| formula | symmetry | system | experiment | functional | result |
|---|---|---|---|---|---|
| cubic CdZn$_{3}$S$_{4}$ | P$\bar{4}$3m | - | Cd0.25Zn0.75S (alloy, P63mc): band gap = 3.2 eV (film, optical absorption) | HSE06+D3 | computed energy gap 3.04 eV |
| monoclinic Sc$_{2}$Se$_{3}$ | C2/m | fluorine-on-selenium substitution (F$_\text{Se}$), 4i, frac. coords. 0.26 0 0.75, growth conditions minimizing the defect's E$_{form}$ | - | r2SCAN with HSE06 band edges | defect formation energy ΔH$_{D}$,q (q = +1, E$_{F}$ = E$_{V}$) -0.35 eV; defect formation energy ΔH$_{D}$,q (q = 0, E$_{F}$ = E$_{V}$) 1.04 eV |
| LuScAu2O6 | P2/m | +3% biaxial strain in the (100) plane | - | r2SCAN meta-GGA | lowest optical-branch frequency at the BZ center (negative for an imaginary mode) 57.77 1/cm |
| triclinic C$_{16}$H$_{26}$Cu$_{2}$N$_{4}$O$_{12}$ (010) surface | P$\bar{1}$ | terminated by H (out of H$_{2}$O) over half a layer of H, C, HO (out of H$_{2}$O) and H | - | r2SCAN+rVV10 | on-site magnetic moment μ of the outermost Cu atoms 0.67 μB |
| cubic Fe$_{7}$InN$_{2}$ | Fm$\bar{3}$m | - | - | HSE06 hybrid DFT | computed energy gap 0.00 eV |
| AgP3Se6 | C2 | - | - | r2SCAN+rVV10 | G-modulus 11.5 GPa; E 29.9 GPa; Poisson coefficient 0.30; crystallographic density D$_{x}$ 4.69 g/cm³; B 22.2 GPa; A$_{U}$ 2.2 |
| orthorhombic La$_{3}$MoS$_{6}$ | Pmc2$_{1}$ | - | - | r2SCAN+rVV10 | largest site-resolved magnetic moment 1.33 μB; μ_0M_s 0.00 T |
| Al2O3 | Pna21 | electrons | - | r2SCAN + SOC | highest power factor normalised by the relaxation time at 600 K 7.2 ×10¹⁰ W/(m K² s); highest power factor normalised by the relaxation time at 900 K 13 ×10¹⁰ W/(m K² s) |